## Pb$_{2}$HgS$_{2}$Cl$_{2}$ in No. 12, (001) in-plane biaxial strain of +1%
SevenNet-l3i5 (machine-learned potential) results
volume: 32.9 Å³/atom

## Rh2O3(II)-type Al$_{2}$O$_{3}$
GGA-PBEsol results
volume: 8.4 Å³/atom
measured: Al2O3 (R-3c): volume = 8.50 Å³/atom (diffraction)

## EuZn$_{2}$Ge$_{2}$ in No. 139
r2SCAN meta-GGA results
volume: 19.5 Å³/atom

## Ni$_{2}$InGeO$_{6}$ in No. 1
r²SCAN+U results
volume: 10.2 Å³/atom

## Ni(NO$_{3}$)$_{2}$·6H$_{2}$O in No. 2
r²SCAN+U+rVV10 results
volume: 8.2 Å³/atom
measured: volume = 8.88 Å³/atom (295 K, diffraction)

## Tl$_{2}$LiYI$_{6}$ in No. 225
HSE06 hybrid DFT results
volume: 41.3 Å³/atom

## InAl$_{2}$Ga$_{2}$N$_{3}$As$_{2}$ in No. 8
SevenNet-l3i5 (machine-learned potential) results
volume: 16.3 Å³/atom

## NaTlCuCl$_{6}$ in No. 5
r²SCAN+rVV10 results
volume: 24.2 Å³/atom

## CoPt$_{5}$Cu$_{6}$ in No. 189
r2SCAN meta-GGA results
remark: doubtful
volume: 13.3 Å³/atom

## CsO2Cl in Cmcm
r2SCAN meta-GGA results
volume: 23.0 Å³/atom

## Rb2Ho2NpSe6 in C2/m
r²SCAN+rVV10 results
volume: 32.3 Å³/atom

## Ca$_{3}$Co$_{4}$P$_{4}$ in No. 217
r2SCAN meta-GGA results
volume: 15.4 Å³/atom

## L12 TiRh$_{3}$
vdW-DF2 results
volume: 15.4 Å³/atom
measured: volume = 13.96 Å³/atom (diffraction)

## YAuRu$_{2}$O$_{6}$ in No. 1
r2SCAN meta-GGA results
volume: 13.0 Å³/atom

## WPt$_{4}$ in No. 87, (110) in-plane biaxial strain of +1.2%
r2SCAN meta-GGA results
volume: 15.4 Å³/atom

## ZnV2O6 in C2/c
r2SCAN meta-GGA results
volume: 10.3 Å³/atom
measured: ZnV2O6 (C2): volume = 11.07 Å³/atom (diffraction)

## FeSb$_{2}$ in No. 58
r2SCAN meta-GGA results
volume: 21.1 Å³/atom
measured: volume = 20.32 Å³/atom (diffraction)

## TiNi$_{3}$Si$_{2}$ in No. 12
GGA-PBEsol results
volume: 12.2 Å³/atom

## Y$_{2}$InSe in No. 166
MS-PBEl results
volume: 26.8 Å³/atom

## Sr2Y2Se5 in C2/m
r2SCAN meta-GGA results
volume: 30.9 Å³/atom

## InAlN2 in R-3m, at 2.5 GPa
GGA-PBEsol results
volume: 10.3 Å³/atom

## SrMgAg in No. 129
vdW-DF3-opt2 results
volume: 27.9 Å³/atom

## AgMg$_{2}$GaTe$_{4}$ in No. 121
r2SCAN meta-GGA results
volume: 32.3 Å³/atom

## Mg$_{13}$Rh(CN$_{2}$)$_{14}$ in No. 164
GGA-PBEsol results
volume: 10.8 Å³/atom

## Mg$_{2}$CdZnS$_{4}$ in No. 8, under 6 GPa pressure
r2SCAN meta-GGA results
volume: 20.7 Å³/atom

## Sb2SeS2 in Cm, no spin
HSE06+D3 results
volume: 24.2 Å³/atom

## C$_{16}$H$_{12}$O$_{2}$S$_{9}$ in No. 2
r²SCAN+rVV10 results
volume: 12.4 Å³/atom
measured: volume = 12.78 Å³/atom (150 K, diffraction)

## Rb2Ga2B2P4O16(OH)2 in P-1
r2SCAN meta-GGA results
volume: 11.5 Å³/atom
measured: Rb2Ga2B2P4O16(OH)2 (P21/c): volume = 12.10 Å³/atom (295 K, diffraction)

## YPdAlSi$_{2}$ in No. 119
r2SCAN meta-GGA results
volume: 17.0 Å³/atom

## Y2PdTe in R-3m
r²SCAN+rVV10 results
volume: 26.7 Å³/atom

## Mg$_{2}$CdHgSSe$_{3}$ in No. 38
SG4 results
volume: 26.3 Å³/atom

## Ta2CoRu5 in I4/mmm, at 6 GPa
HSE06 hybrid DFT results
volume: 13.6 Å³/atom